Calculated properties

monoclinic NiPbSi2O6 (C2/c) / hybrid DFT (HSE06) / calculated bandgap 4.88 eV
orthorhombic Ni4PtFe (Cmmm) / DFT (r2SCAN) / density of states within about 0.2 eV of the Fermi energy 0.746 states/eV per atom / spin polarisation near the Fermi level -58.21 % / largest single-site spin moment (m_max) 3.245 μB
triclinic C5H4BaN2O5 (P-1) / r²SCAN+rVV10 / minimum barium–oxygen bond distance d_min 2.70 Å
monoclinic K3FeC6N6 / DFT (r2SCAN) / convex hull distance ΔE_hull 118 meV atom⁻¹ / atomisation energy per atom 5.29 eV atom⁻¹ / mass per unit volume 1.88 g/cc [experiment: density = 1.84 g/cm³ (monoclinic)]
monoclinic Ga2ScY2 (C2/m) / DFT (r2SCAN) / stiffness coefficient c11 91.9 GPa / stiffness coefficient c12 57.8 GPa / stiffness coefficient c13 33.8 GPa / stiffness coefficient c22 97.6 GPa / stiffness coefficient c23 54.6 GPa / stiffness coefficient c33 114 GPa
LiBiCuO3 (P-1) / r²SCAN shifted to the HSE06 gap / real part of the refractive index at 589 nm with the electric field 47° off the b axis 2.02 / n (λ = 589 nm, E at 32° to c) 2.23 / refractive index along the a axis at 589 nm 2.65
rhombohedral ScNi2SbO6 (R3) / DFT (r2SCAN) / maximum local magnetic moment 1.61 μB / spontaneous magnetization 0.00 T / ferromagnetic stabilization energy relative to the lowest competing magnetic order -26 meV per magnetic atom [experiment: ordered moment = 1.72 μB (for Ni, 4 K, neutron powder diffraction)]
tetragonal MoTi4Ge3 (I4/mcm) / PBEsol+DMFT at 600 K with a fixed double counting / share of the density of states projected onto magnetic ions at the poorer gap edge in dynamical mean-field theory (0 if there is no gap or a wide band sets it) 0.00 %
hexagonal AlTaZrC (P6_3mc) / revTPSS / density of states within about 0.2 eV of the Fermi energy 0.323 states/eV per atom
ZnIr2Se4 (Fd-3m) / DFT (r2SCAN) / mass per unit volume 8.79 g/cc / E_hull (compound itself excluded from the hull) 25 meV atom⁻¹ / atomisation energy per atom 4.18 eV atom⁻¹
alpha-Al2O3 (R-3c), C on Al's site next to C on O's site / hybrid DFT (HSE06) (remark: the host may rearrange around C_Al–C_O(+4); a level of C_Al–C_O may be missing) / μ_spin(q = +4) 1 μB
tetragonal Al3Zn4MgCa2 (P-4m2), neutral Zn monovacancy (site 2 of 3), 30-atom cell, from the pure elements / DFT (r2SCAN) (remark: doubtful) / E_f 1.14 eV
L12 Ni3Pt (Pm-3m) / DFT (r2SCAN) / formation energy -0.09 eV atom⁻¹
cubic CmO2 (Fm-3m) / DFT (r2SCAN) / bulk-to-shear modulus ratio 3.25 / longitudinal sound velocity 4.49 km s⁻¹ / transverse sound velocity 2.10 km s⁻¹ / average elastic wave velocity v_m 2.36 km s⁻¹ / T_D 297 K / lower limit of lattice thermal conductivity 0.86 W/(m K)
cubic AlCo2Sc (Pm-3m) / DFT (r2SCAN) / formation energy -0.38 eV atom⁻¹
monoclinic BiSn12Zn12As6P17 (C2) / r²SCANh / magnetic moment 0.00 μB per atom
triclinic Tb2CuS2O14Te2 (P-1) / r²SCAN+U / average atomic basin volume of terbium from Bader analysis 13.6 Å³ / average atomic basin volume of copper from Bader analysis 8.9 Å³ / average atomic basin volume of tellurium from Bader analysis 18.0 Å³ / average atomic basin volume of sulfur from Bader analysis 3.5 Å³ / average atomic basin volume of oxygen from Bader analysis 14.5 Å³
trigonal SiO2 (P3_121) / diffusion Monte Carlo on cohesion (with LDA's fixed nodes, against r²SCAN+rVV10) / DMC correction to the cohesive energy -0.04 eV atom⁻¹
Sr2HgOsO6 (R3) / DFT (r2SCAN) / magnitude of m_s(Os) with SOC 0.65 μB
monoclinic Co3ScSi2 (C2/m) / DFT (r2SCAN) / formation energy -0.55 eV atom⁻¹
orthorhombic ordered In0.25Al0.75Sb (Pmc2_1) / DD-r²SCANH with spin-orbit coupling / calculated bandgap 1.27 eV
Ag2MgGeTe4 (I-42m) / r²SCAN+SOC (remark: The undoped crystal's own electrons and holes change the coefficient by 10 μV/K or more up to 10¹⁸ per cm³ at 300 K, up to 10¹⁹ at 600 K and up to 10²⁰ at 900 K, and the second set's often at heavier doping and lower temperature too. Those values, of which some even have their sign reversed, hang on the gap, and on giving electrons and holes the same relaxation time. r2SCAN usually makes a gap too narrow. HSE06 gives these bands a gap of 0.60 eV) / undoped a-axis Seebeck coefficient at 300 K -229 uV/K / undoped a-axis Seebeck coefficient at 600 K -125 uV/K / undoped a-axis Seebeck coefficient at 900 K -67 uV/K / undoped thermopower at 300 K with ∇T along c -250 uV/K / undoped thermopower at 600 K with ∇T along c -44 uV/K / undoped thermopower at 900 K with ∇T along c 56 uV/K
tetragonal RhLa5S4 (I4/mmm) / r²SCAN+rVV10 / plasma frequency ω_p 3.37 eV / RMS Fermi velocity 4.23 ×10⁵ m/s / product of electrical resistivity ρ and carrier mean free path λ 20.5 ×10⁻¹⁶ Ω m² / smallest intraband plasma frequency 2.36 eV / plasma frequency along the direction where it is highest 3.78 eV / ρ_0λ along the best axis 16.8 ×10⁻¹⁶ Ω m²
(041)-oriented orthorhombic Ga2PdHo surface (Cmcm) / DFT (r2SCAN) / work function Φ 3.88 eV
tetragonal NbSe4 (P4/mcc) / DFT (r2SCAN) / shear modulus μ 40 GPa / Young modulus 97 GPa
AlSiO3, (10-10) film, about 8 Å thick (on the ordered crystal's own axes) / hybrid DFT (HSE06) / EA 1.70 eV
hexagonal SnCo3Zr2 (P6_3/mmc) / DFT (r2SCAN) / antiferromagnetic transition temperature 697 K / mean-field estimate of the ordering temperature 1410 K / Weiss constant θ 1070 K / energy width of the spin-wave spectrum 751 meV / largest spin-wave velocity 40 km s⁻¹
AgVF5 (C2/c) / r²SCAN+U / minimum vanadium–fluorine bond distance d_min 1.77 Å / minimum silver–fluorine bond distance d_min 2.41 Å
trigonal IrPdCaO6 (P-31c) / DFT (r2SCAN) / conduction-band density-of-states effective mass 25 m₀ / electron effective density of states (Nc) at 300 K 3.1e+21 cm^-3 / energy distance to the next-lowest conduction band with the same spin orientation 0.03 eV / effective mass of holes 4.5 m₀ / m_h* (DOS) 10 m₀ / N_v at 300 K 8.3e+20 cm^-3
SnGeO4 (I41md), Sb on Sn's site, in the growth that favours it most / r²SCAN with HSE06 band edges (remark: further charges may be stable) / defect formation energy at the valence band maximum (q = +1) -2.90 eV
K5Fe8Te10 (I4/m) / DFT (r2SCAN) / shear modulus μ 15 GPa / Young modulus 37 GPa
(20-1)-oriented monoclinic Al2Y2Ge3 surface (C2/m) / DFT (r2SCAN) / surface formation energy 0.94 J/m^2